First-principles data

DFT (PBE) run on high-pressure orthorhombic FeP4 finished: calculated density = 4.20 g/cc, decomposition energy (negative if stable) = 13 meV per atom, cohesive energy (E_coh) = 4.16 eV/atom; vs measured: density 4.22 g/cm³ (orthorhombic high-pressure (p), 298 K, X-ray density)
DFT (PBEsol) run on ordered ZnSe0.5Te0.5 (P-4m2, No. 115), pressure: 2 GPa (remark: without LO-TO splitting) finished: ω_max(Γ) = 210 cm-1
DFT (PBE) run on LaMnSbO (P4/nmm, No. 129) finished: E_form = -1.7 eV/atom
r2SCAN meta-GGA run on RaCu2O4 (Cmmm, No. 65) finished: volume = 17 A^3/atom
HSE06 hybrid DFT run on Sr2ZrTiO6 (P21/c, No. 14) finished: calculated electronic band gap = 4.3 eV
a calculation of effective masses (r2SCAN on HSE06's structure, without spin-orbit coupling) run on HgTaO3 (P-31m, No. 162) finished: effective hole mass mh* along the direction of smallest mass = 0.29 m_e, highest hole effective mass in any crystal direction = 2.82 m_e, energy separation to the next band at the valence band maximum = 1.06 eV, closest approach in energy of the next band to the lowest conduction band in the vicinity of the CBM = 1.37 eV, smallest energy separation to the next band among states near the valence band maximum = 0.98 eV
r2SCAN+rVV10 run on CsK2As7P4 (P1) finished: net spin moment = 0.0 μB/atom
r2SCAN+rVV10, from the optical spectrum run on Na5SbF4 (P-3m1, No. 164) finished: plasma frequency of the conduction electrons = 4.36 eV
r2SCAN+D3 run on Mg(OH)2·H2O (C2) finished: net spin moment = 0.0 μB/atom
HSE06 hybrid DFT run on Ta2Pd2GaAl (P-4m2, No. 115) finished: net spin moment = 0.0 μB/atom
PBE+D3 run on ordered GaSe0.5S0.5 (P63mc, No. 186), uniaxial [1-100] strain of -2% finished: CBM effective mass = 0.16 m_e
r2SCAN meta-GGA run on Cr8Al3B6 (Cmmm, No. 65) finished: calculated density = 5.48 g/cc, decomposition energy (negative if stable) = 12 meV per atom, cohesive energy (E_coh) = 4.82 eV/atom, total DOS at the Fermi energy = 0.37 per eV per atom
r2SCAN meta-GGA run on CaCoO3 (Pm-3m) finished: net spin moment = 0.5 μB/atom
r2SCAN+D4 run on Pt2C2O2Cl3 (P-1, No. 2) finished: calculated density = 5.03 g/cc, decomposition energy (negative if stable) = 77 meV per atom
r2SCAN meta-GGA run on Zn2Ti4N3 (P-3m1, No. 164) finished: E_form = -1.3 eV/atom
PET-OMat-S (machine-learned potential) run on zinc-blende BP (F-43m) finished: average lattice thermal conductivity at 300 K = 409.3 W/mK, average lattice thermal conductivity of the isotopically pure crystal at 300 K = 456.7 W/mK; vs measured: thermal conductivity 350 W/(m K) (300 K)
DFT (PBEsol) run on CdZn2Te3 (C222, No. 21) (remark: doubtful: the gap is so narrow that the bands may be inverted) finished: hole eff. mass (directional harmonic avg.) = 0.256 m_e
HSE06 hybrid DFT run on Pr10Si6O20(CN2)N4 (P-1, No. 2) (remark: 4f levels left out) finished: calculated smallest direct gap = 4.90 eV
r2SCAN+U run on Co2Al3F15 (P2/m, No. 10) finished: max. atomic moment = 3.13 μB, magnetisation μ0M = 0.00 T, energy gain of the FM state over the most stable alternative spin configuration = -105 meV per magnetic atom
r2SCAN meta-GGA run on BaCaSiO4 (P3, No. 143) finished: calculated density = 4.39 g/cc, decomposition energy (negative if stable) = 24 meV per atom, cohesive energy (E_coh) = 6.16 eV/atom
r2SCAN meta-GGA run on Li3RhPd2 (P-6m2, No. 187) (remark: the magnetic order is undecided) finished: max. atomic moment = 0.18 μB, magnetisation μ0M = 0.02 T, magnitude of the spin polarization at the Fermi level = 12 %, energy gain of the FM state over the most stable alternative spin configuration = 2 meV per magnetic atom
SCAN run on halite (NaCl), pressure: 4 GPa finished: hole eff. mass (directional harmonic avg.) = 1.161 m_e
r2SCAN+rVV10 run on HfOSe (P4/nmm, No. 129) finished: calculated density = 10.39 g/cc, decomposition energy (negative if stable) = 78 meV per atom, cohesive energy (E_coh) = 6.73 eV/atom
r2SCAN+D4 run on VIOF6 (P-1, No. 2) finished: calculated density = 3.48 g/cc, decomposition energy (negative if stable) = 42 meV per atom
optB88-vdW run on HfSiC2 (R3m, No. 160), uniaxial [0001] strain of -1% (remark: doubtful) finished: CBM effective mass = 0.68 m_e
PET-OMAD-S (machine-learned potential) run on B2 CoAl (Pm-3m, No. 221), pressure: 6 GPa (remark: without LO-TO splitting) finished: ω_max(Γ) = 356 cm-1
DFT (PBEsol) run on GaAlNP (P3m1), -3% uniaxial strain along [11-20], other dimensions held finished: calculated electronic band gap = 0.0 eV
DFT (PBEsol) run on Ba2ZnN2 (I4/mmm, No. 139) finished: lowest zone-center optical phonon frequency (negative if imaginary) = 77.61 cm-1, average lattice thermal conductivity at 300 K = 2.553 W/mK, lattice thermal conductivity perpendicular to the c axis at 300 K = 2.257 W/mK, κph ∥ c at 300 K = 3.144 W/mK, average lattice thermal conductivity of the isotopically pure crystal at 300 K = 2.568 W/mK
GFN1-xTB (tight binding) run on L12 Ni3Si, uniaxial [111] strain of -1.6% finished: lowest zone-center optical phonon frequency (negative if imaginary) = -51.02 cm-1
r2SCAN meta-GGA run on FeP2S (P-1, No. 2), without spin polarization finished: E_form = -0.4 eV/atom
r2SCAN+rVV10 run on Be3O2F2 (P-4m2, No. 115) finished: net spin moment = 0.0 μB/atom
HSE06 hybrid DFT run on ordered In0.25Ga0.75Se (Pm, No. 6) finished: calculated electronic band gap = 1.6 eV